Computed values

crystal	space group	case	measured	theory	atomic volume [Å^3/atom]
monoclinic Ni3Ta	-	-	Ni3Ta (Pmmn): volume = 12.22 Å³/atom (diffraction)	PBEsol	11.9
tungstenite (tungsten disulfide)	No. 194	+2% isotropic strain within the (0001) plane	unstrained WS2 (P63/mmc): volume = 17.68 Å³/atom (diffraction)	rev-vdW-DF2	18.6
gadolinium oxyselenide (Gd2O2Se)	No. 164	-	volume = 17.81 Å³/atom (diffraction)	PBEsol	17.5
Sn2Pb3Se2Te3	No. 12	-	-	r2SCAN	31.6
IrNdSi3	No. 107	-	-	PBEsol+U	17.4
NiSnF6	R-3	-	volume = 13.18 Å³/atom (diffraction)	r2SCAN+U	12.9
Ga3Hg3TeSe2I3	No. 157	-	-	HSE06+D3	31.5
C7H3F2N	P21/m	at 1.5 GPa	C7H3F2N (P21/m) at ambient pressure: volume = 11.80 Å³/atom (172 K, diffraction)	r2SCAN+D3(BJ)	10.3
IrScBa2O6	No. 225	-	-	r2SCAN	13.5
CaPtInSn	Cmc21	at 2 GPa	-	r2SCAN	22.1
C3H4BrCdN3S	No. 14	-	volume = 14.35 Å³/atom (296 K, diffraction)	r2SCAN+rVV10	13.6
La3As2Se	No. 12	-	-	HSEsol+SOC	28.3